Computed values

GGA-PBEsol gives BSiAsN4 in R3 a volume of 13.1 Å³ per atom.
r²SCAN gives HfTi$_2$Ni$_2$ in P4/mbm an interband ε$_2$ at 3 eV of 19 and an interband ε$_2$ at 5 eV of 8.3.
r²SCAN with HSE06 band edges gives a gallium-site vacancy ($\mathrm{V_{Ga}}$) in monocalcium gallate in Pna2$_1$ (4a position (0.15, 0.24, 0.35), optimal growth conditions for forming this defect) (remark: further charges may be stable) a formation energy E$_f$ of the defect with charge +3 for a Fermi level at the top of the valence band of 1.05 eV, a formation energy E$_f$ of the defect with charge +2 for a Fermi level at the top of the valence band of 1.51 eV, a formation energy E$_f$ of the defect with charge +1 for a Fermi level at the top of the valence band of 2.59 eV, a formation energy E$_f$ of the defect with charge 0 for a Fermi level at the top of the valence band of 4.95 eV, a formation energy E$_f$ of the defect with charge -1 for a Fermi level at the top of the valence band of 7.26 eV and a formation energy E$_f$ of the defect with charge -2 for a Fermi level at the top of the valence band of 9.77 eV.
PET-MAD-S 1.6+D3(BJ) (machine-learned potential) gives Ag$_2$CdSnS$_4$ in I$\bar{4}$2m a volume of 24.1 Å³ per atom.
r²SCAN+rVV10 gives SrNi(CN)$_4$·5H$_2$O(010) surface in C2/m (2 H termination above 2 H and 2 N) a surface energy of 0.41 J/m^2.
HSE06 gives melt-quenched amorphous Si–Ti–O–N (34.3 at.% Si, 2.2 at.% Ti, 44.4 at.% O and 19 at.% N) (remark: a learned potential made the glass) a calculated bandgap energy with band tails included of 3.461 eV.
HSE06 predicts that Te on Al's site in amorphous MgAl2O4 (remark: this method failed its lab check; a learned potential made the glass) has a standard deviation of the (+3/+2) trap level above E$_V$ among sites of 0.63 eV, a standard deviation of the (+2/+1) trap level above E$_V$ among sites of 0.24 eV, a standard deviation of the (+1/0) trap level above E$_V$ among sites of 0.29 eV and a standard deviation of the (+3/+1) trap level above E$_V$ among sites of 0.41 eV.
r²SCAN+rVV10 gives SrAg$_2$Te$_2$ in C2/c an average Bader volume per Ag atom of 23.2 Å3, an average Bader volume per Sr atom of 20.6 Å3 and an average Bader volume per Te atom of 42.3 Å3.
r²SCAN predicts that Ti$_3$Ta$_2$Ge$_3$ in P6$_3$/mcm has a reflectance (λ = 450 nm) of 45 %, a reflectance (λ = 550 nm) of 51 %, a reflectance (λ = 633 nm) of 54 % and a reflectance (λ = 650 nm) of 55 %.
r²SCAN+rVV10 gives tetragonal RuO$_2$ (100) on top of cubic ScPt$_3$ (110), fit 2 a work of separation (WoS) of 2.59 J/m^2, a minimum distance across the interface d$_{min}$ of 2.02 angstrom and a contact potential difference (CPD) of 2.10 eV.
PBEsol+DMFT at 600 K with a fixed double counting, paramagnetic gives Ti$_5$CrIn$_2$ in I4/mcm (double counting: fixed, bands: pbesol, kelvin: 600) a gap in the paramagnetic DMFT spectral function of 0.0 eV, an effective mass enhancement from dynamical mean-field theory of 1.30, a Sommerfeld parameter γ per f.u. in dynamical mean-field theory (DMFT) of 27.4 mJ/(mol K²), a largest screened local moment along one axis from paramagnetic DMFT of 0.28 μ_B and a largest instantaneous local magnetic moment along one axis from DMFT of 2.08 μ_B.
In the lab, BAs (F-43m) shows a C44 of 149 GPa (zinc blende, single crystal, 300 K, picosecond ultrasonics with literature bulk modulus). revPBE gives cubic boron monoarsenide in F$\bar{4}$3m a C33 of 260 GPa, a C44 of 142 GPa and a C66 of 142 GPa.